Calculated properties

According to r2SCAN meta-GGA, monoclinic CoHf2 in C2/m has a CIELAB lightness of 80, a CIELAB a* of -1, a color parameter b* of 4 and a chroma C* of 4.
At the r²SCAN+rVV10 level, Co(0001) (P63/mmc) on a MgBr2(0001) (P-3m1) substrate (remark: this method failed a lab check: work of separation) shows a work of separation of 0.308 J/m².
According to r2SCAN meta-GGA, hexagonal Zn2Ni3Ca in P6/mmm has an elastic stiffness C11 of 175 GPa, an elastic stiffness C12 of 63.1 GPa, an elastic stiffness C13 of 85.5 GPa, an elastic stiffness C33 of 228 GPa and an elastic stiffness C44 of 63.1 GPa.
At the r²SCAN+rVV10 with HSE06 band edges level, PtSi(101) (Pnma) on AlGaAs2(112) (P-4m2) [zincblende (110)] (remark: this method failed a lab check: a barrier's change between two metals on one substrate) shows a Schottky barrier Φn of 1.13 eV and a Schottky barrier Φp of 0.62 eV.
At the r2SCAN meta-GGA level, orthorhombic Ga4IrNiSr2 in Amm2 shows a ΔEf of -0.55 eV/atom.
According to HSE06 hybrid DFT, a complex of H at an interstitial site and a N-on-B antisite defect (H_i–N_B) in hexagonal BN (remark: N_B(+2) may not be converged) has a binding energy of the complex for Fermi level at the valence band maximum (> 0 is attractive) of -0.81 eV.
According to r²SCAN with HSE06 band edges, a N-on-S substitution (N_S) in rhombohedral Zn5Se4S in R3m (growth conditions giving the lowest defect formation energy) has a midgap formation energy of 1.69 eV.
At the r2SCAN meta-GGA level, alpha-GaCuO2 shows a unit cell dimension a of 2.966 angstrom, a c-axis lattice parameter of 17.15 angstrom, a calculated density of 6.302 g/cc, an average nearest-neighbor distance of 1.884 angstrom and a mean bond length at the Cu site for 2-fold coordination of 1.850 angstrom. When GaCuO2 (R-3m) is measured, a = 2.977, c = 17.171 Å (delafossite) and the density is 6.034 g/cm³ (X-ray).
According to HSE06 hybrid DFT, orthorhombic Mn3Sr4O10 in Cmce has a max. abs. magnetic moment per Mn atom (within atomic spheres) of 2.56 Bohr magnetons.
At the r2SCAN meta-GGA level, BaFe2As2 in I4/mmm shows a barium electric field gradient (Vzz) of -5.89 ×10²¹ V/m², a Ba quadrupolar asymmetry parameter ηQ of 0.35, an unsigned quadrupole coupling constant (QCC) of Ba of 33.6 MHz, a position of the highest-frequency peak in the barium NQR spectrum of 17.1 MHz, an iron electric field gradient (Vzz) of -2.51 ×10²¹ V/m² and a Fe quadrupolar asymmetry parameter ηQ of 0.77.
At the HSE06 hybrid DFT level, rhombohedral Nd2O3 in R-3c (remark: 4f levels left out) shows a calculated band-gap energy of 5.27 eV. When Nd2O3 (P-3m1) is measured, the band gap is 4.8 eV (optical spectra).
At the HSE06 hybrid DFT level, monoclinic SnGeO3(110) surface in P21/c (Sn-terminated, with 2 O beneath, from the bulk band edges) shows a conduction band minimum below the vacuum level of 2.46 eV.
At the r²SCAN+rVV10 shifted to the HSE06 gap level, monoclinic SnHgAg2Se2S2 in C2 shows a n(589 nm) at 11° from c of 2.95, a b-axis refractive index at 589 nm of 2.96 and a RI at 589 nm (vibration direction 15° from a) of 3.17.
At the r2SCAN meta-GGA level, orthorhombic Sn4Ag in Ccce shows a mean atomic volume of 25.7 Å3/atom.
At the r2SCAN meta-GGA level, orthorhombic ZnNiTi in Cmcm shows an elastic stiffness C11 of 262 GPa, an elastic stiffness C12 of 118 GPa, an elastic stiffness C13 of 102 GPa, an elastic stiffness C22 of 181 GPa, an elastic stiffness C23 of 138 GPa and an elastic stiffness C33 of 249 GPa.
According to r²SCAN+rVV10 and r²SCAN, tetragonal Sn2CdBeAs4 in I-4 has an elastic stiffness C16 of -0.2 GPa.
At the r²SCAN+rVV10 level, BaSrMgAs2 in Cmc21 (at 600 K) shows a phonon thermal conductivity (κph) of 1.1 W m-1 K-1, a lattice thermal conductivity κ_pure of isotopically pure material of 1.1 W m-1 K-1, a lattice thermal conductivity κL for 100 nm grains of 0.85 W m-1 K-1, a lattice thermal diffusivity of 0.79 mm²/s, a volumetric heat capacity at constant volume of 1.35 MJ/(m³ K) and a heat-capacity-weighted phonon–phonon linewidth in per cent of frequency of 3.8.
According to HSE06 hybrid DFT, a complex of a Mg-on-Al substitution and a Hf-on-Al substitution (Mg_Al–Hf_Al) in wurtzite AlN has a binding energy of the complex for (Hf_Al-Mg_Al)^{+1} formed from Hf_Al^{+1} + Mg_Al^{0} (> 0 is attractive) of 0.17 eV, a binding energy of the complex for (Hf_Al-Mg_Al)^{0} formed from Hf_Al^{+1} + Mg_Al^{-1} (> 0 is attractive) of 0.62 eV and a binding energy of the complex for (Hf_Al-Mg_Al)^{-1} formed from Hf_Al^{0} + Mg_Al^{-1} (> 0 is attractive) of 0.19 eV.
According to r²SCAN+rVV10, tetragonal BiGa2As in P-4m2 has a calculated band-gap energy of 0.00 eV.
At the r²SCAN+rVV10 level, tetragonal Al2BaS4 in P4/nbm (T/K = 300) shows a phonon thermal conductivity (κph) of 5.7 W m-1 K-1, a lattice thermal conductivity κ_pure of isotopically pure material of 5.8 W m-1 K-1, a lattice thermal conductivity κL for 100 nm grains of 4.2 W m-1 K-1, a lattice thermal diffusivity of 4.0 mm²/s, a volumetric heat capacity at constant volume of 1.42 MJ/(m³ K) and a heat-capacity-weighted phonon–phonon linewidth in per cent of frequency of 1.4.
At the r2SCAN meta-GGA level, Ca2Pd3AgAs4 in P-4m2 shows an abs. cross section per particle volume (small sphere in water, 400–700 nm) of 28 μm²/μm³ and an abs. cross section per particle volume (small sphere in water, 700–1350 nm) of 5.0 μm²/μm³.
At the DFT (PBEsol) level, hexagonal YZn2 in P6/mmm shows a calculated density of 6.293 g/cc, an average nearest-neighbor distance of 2.716 angstrom, a unit cell dimension a of 4.397 angstrom, a c-axis lattice parameter of 3.462 angstrom and an average nearest-neighbor distance at the 11-coordinate Zn site of 2.998 angstrom.
At the r2SCAN meta-GGA level, La3BiO7 in Cmcm shows a La a-axis RMS displacement at 298 K of 0.077 angstrom, a root mean square displacement (RMSD) of La along the crystallographic b axis at 298 K of 0.070 angstrom, an rms displacement of La along c at 298 K of 0.069 angstrom, a Bi a-axis RMS displacement at 298 K of 0.061 angstrom, a root mean square displacement (RMSD) of Bi along the crystallographic b axis at 298 K of 0.057 angstrom and an rms displacement of Bi along c at 298 K of 0.056 angstrom.
At the r2SCAN meta-GGA level, HfSiSe in P4/nmm shows a calculated density of 8.20 g/cc, an E_hull (compound itself excluded from the hull) of -36 meV atom⁻¹, a cohesion energy of 5.62 eV/atom and a D(EF) of 0.17 per eV per atom. Measurements on it find a density of 8.65 g/cm³ (tetragonal, X-ray density).